Computed values

kotulskite (PdTe) (P63/mmc) by PBEsol → phonon-limited resistivity at 300 K 22.0 μΩ cm; vs experiment: resistivity 61.7 μΩ cm (NiAs-type hexagonal, single crystal, 300 K, four-probe resistivity)
TaVN (P3m1) by r2SCAN → phonon-limited resistivity at 300 K 18.2 μΩ cm
Nb2VCN2 (P-6m2, hexagonal) by PBEsol → phonon-limited resistivity at 300 K 16.4 μΩ cm
TaVRe2 (Fm-3m, cubic) by r2SCAN → phonon-limited resistivity at 300 K 11.8 μΩ cm
AlB2-type lutetium diboride by PBEsol → phonon-limited resistivity at 300 K 9.5 μΩ cm
B2 IrAl, -0.5% biaxial strain in the (001) plane by PBEsol → phonon-limited resistivity at 300 K 3.6 μΩ cm
CsCl-type ruthenium aluminide, -3% biaxial strain in the (001) plane, other dimensions held by PBEsol → phonon-limited resistivity at 300 K 5.5 μΩ cm; vs experiment: unstrained RuAl (Pm-3m): resistivity 14.3 μΩ cm (polycrystal, 300 K, van der Pauw)
LiMg4In (Amm2, orthorhombic) by PBEsol → phonon-limited resistivity at 300 K 7.7 μΩ cm